Calculated properties

| Compound | Symmetry | Case | expt. | Theory | Result |
|---|---|---|---|---|---|
| Pb₂SnSTe₂ | I4/mmm | - | - | HSE06 | theoretical E_g^dir 0.584 eV |
| CuHg₂AlTe₄ | Pmn2₁ | -3% [100] uniaxial strain, lateral dimensions fixed | - | evGW@r2SCAN | theoretical E_g^dir 0.654 eV; median optical excitation energy 3.913 eV |
| MgHgZn₃Se₅ | R3m | - | - | r2SCAN+D3(BJ) | theoretical E_g^dir 0.830 eV |
| KrF2 | I4/mmm | at 4 GPa | - | PBEsol+D3(BJ) | theoretical E_g^dir 2.894 eV |
| RbO₄Cl | I-42m | lattice parameters set to KO₄Cl values | - | MS2 | theoretical E_g^dir 6.705 eV |
| C₈H₂₁NO₄Se | P-1 | - | - | HSE06+D3(BJ) | theoretical E_g^dir 6.003 eV |
| YSc₂Ga₂N₅ | R-3m | - | - | GW (G0W0 from r2SCAN) | theoretical E_g^dir 2.578 eV |
| CsHO | Cmc21 | +3% biaxial strain in the (001) plane | - | evGW0@r2SCAN | theoretical E_g^dir 6.364 eV |
| CsPbBr₃ (cesium lead tribromide) | I4/mcm | -0.8% (110) biaxial strain | - | PBEsol | theoretical E_g^dir 1.633 eV |
| AcZn₂VN₄ | I-42m | +2% uniaxial deformation along [001] | - | MN15 | theoretical E_g^dir 4.554 eV |
| Ti₃S₅Se | Cm | lattice parameters set to Ge₃S₅Se values | - | HISS+SOC | theoretical E_g^dir 0.948 eV |
| ZnSe | P63mc | -1.6% uniaxial strain along [11-20] | unstrained ZnSe (F-43m): band gap = 2.8 eV (0 K) | HSE06 | theoretical E_g^dir 2.464 eV |
| KIrTe₂ | P-3m1 | - | - | r2SCANh | theoretical E_g^dir 1.904 eV |
| GeC (germanium carbide) | P6₃/mmc | -1.2% uniaxial deformation along [0001] | - | GW (G0W0 from HSE06) | theoretical E_g^dir 1.090 eV |
| Lu₅CuSe₆S₂ | R3m | - | - | HSE06 | theoretical E_g^dir 2.220 eV |
| C₁₀H₄N₂S₂ | P-1 | at 2 gigapascals | - | r2SCAN+D3(BJ) | theoretical E_g^dir 2.076 eV |
| Sc₂S₂Te | Immm | (010) surface plane, 7.6-Å-thick slab | - | HSE06 | theoretical E_g^dir 2.194 eV |
| Mg2Zn5Te7 | R3m | - | - | HSE06 | theoretical E_g^dir 2.319 eV |
| InCl (indium(I) chloride) | Cmcm | +1.5% (001) biaxial strain | - | DD-RSH-CAM | theoretical E_g^dir 2.216 eV |
| Fr₃RbAu₄ | Pmmm | - | - | HSE12+SOC | theoretical E_g^dir 0.972 eV |
| RbHS (rubidium hydrogen sulfide) | P2₁/m | +0.75% (010) biaxial strain | - | RS-DDH | theoretical E_g^dir 5.812 eV |
| Ga₂AlN₃ | P31m | - | Ga2AlN3 (alloy, P63mc): band gap = 4.09 eV (film, photoluminescence peak) | HSE06 | theoretical E_g^dir 3.925 eV |
| SrSnSb₂O₈ | C2/m | - | - | HSE06 | theoretical E_g^dir 3.409 eV |
| SiC | P42/mnm | -3% uniaxial strain along [100], other dimensions held | unstrained SiC (3C, F-43m): smallest direct gap = 6.0 eV (298 K) | HSE06 | theoretical E_g^dir 3.572 eV |